[r2SCAN+rVV10] La1 Rh1 Si2 (space group Cmcm), (111) face: work function Φ = 4.00 eV
[LAK] Al1 As2 Ga1 (space group R-3m): DOS near EF (about ±0.2 eV) = 0.489 states/eV per atom, average vF = 6.985 10⁵ m/s
[HSE06] B1 Br1 O3 Pb2 (space group P321): calculated energy gap = 4.28 eV [lab value: band gap = 3.33 eV (UV absorption edge)]
[PBEsol with the coupling to phonons] Hf1 Tc4 Zr1 (space group F-43m): linear specific heat coefficient = 37.98 mJ/(mol K²)
[r2SCAN] Cs1 Nb3 S6 (space group P6_3/mcm): total magnetic moment per atom = 0.07 Bohr magnetons per atom
[PBEsol] Au1 In1 Te2 (space group P3m1), (11-20) face, 4.5 Å film: E_vac − E_VBM = 5.32 eV
[mBJ+SOC] Pb4 S1 Se1 Te2 (space group Pmm2), +1.6% biaxial strain in the (010) plane: direction-averaged hole mass mh (harmonic mean) = 0.115 mₑ
[revPBE+D3(BJ)] Cl3 In4 N3 (space group Cm): calculated energy gap = 0.18 eV
[r2SCAN+rVV10] Y3O4Cl (space group R-3m): volume per atom = 15.5 Å³/atom
[a learned potential, quasi-harmonic to first order, on a structure that the potential relaxed and DFT didn't] Os4 Sb12 Sr1 (space group Im-3): orientationally averaged coefficient of linear thermal expansion α at room temperature from a machine-learned interatomic potential = 7.7 ppm/K, linear thermal expansivity α averaged over 300–1000 K with a machine-learned force field = 8.0 ppm/K, MLIP-predicted mode-averaged Gruneisen parameter at room temperature = 1.51, constant-volume temperature derivative of pressure at room temperature from a machine-learned force field = 2.52 MPa/K, αa(300 K) from a machine-learned interatomic potential = 7.7 ppm/K, linear thermal expansion coefficient along the b axis at room temperature from a machine-learned potential = 7.7 ppm/K
[r2SCAN+U] Cr1 Mn2 O6 Ta1 (space group R3): volume per atom = 10.9 Å³/atom
[PBEsol] C2 Pb3 Si1, F dopant on a C site (FC) (4-fold site) in a sheet, 1 in 8: unit-cell edge length a = 3.307 Å, thickness excluding van der Waals radii = 9.891 Å, average bond length at the dopant site (4 nearest neighbors) = 2.593 Å, change in the in-plane area per atom = -2.760 %
[HSE06] Ta2Pt2GaAl (space group Pmmn): theoretical density = 14.93 g/cm^3, energy relative to competing phases = 115 meV atom⁻¹
[r2SCAN] Hf1 N6 Nb3 Ta2 (space group Pm), Pb dopant on a Nb site (PbNb) (site 1 of 3), 1 in 6: energy of substitution = 6.05 eV
[r2SCAN] Al2 Ca1 Y2 (space group Pmmn): theoretical density = 3.08 g/cm^3, energy relative to competing phases = 37 meV atom⁻¹, cohesive energy = 3.85 eV/atom, density of states at the Fermi level = 0.70 per eV per atom
[r2SCAN] Cu3 Mn2 O6 Pd1 (space group C2): maximum local spin moment = 3.750 Bohr magnetons
[r2SCAN] Al1 Ga1 Mg1 O4 (space group Imma): E_f = -2.82 eV/atom
[PBEsol, Reuss's bound at 300 K] BaB2C4 (space group Ama2): PBEsol Reuss bulk modulus KR at room temperature = 103 GPa
[PBEsol] B11 TiAg (space group P4/nmm), +3% biaxial strain in the (001) plane, other dimensions held: mean NN distance = 2.870 Å, minimum distance from Ag to its nearest neighbors = 2.938 Å, maximum distance from Ag to its first-shell neighbors = 2.953 Å
[r2SCAN+rVV10] LaBe2Si2 (space group I4/mmm): total magnetic moment per atom = 0.00 Bohr magnetons per atom
[PBE] Ti2NiCu (space group Pmma): volume per atom = 13.9 Å³/atom
[r2SCAN, of the electrons alone, at long wavelengths] Li2 S3 Zr1 (space group Immm): index of refraction (n) = 2.681, birefringence = 0.472
[r2SCAN] ZrCrB4 (space group Cmmm): total magnetic moment per atom = 0.00 Bohr magnetons per atom
[r2SCAN+rVV10] Ga1 Na3 Ni1 Si1 (space group P-3m1): E_f = -0.17 eV/atom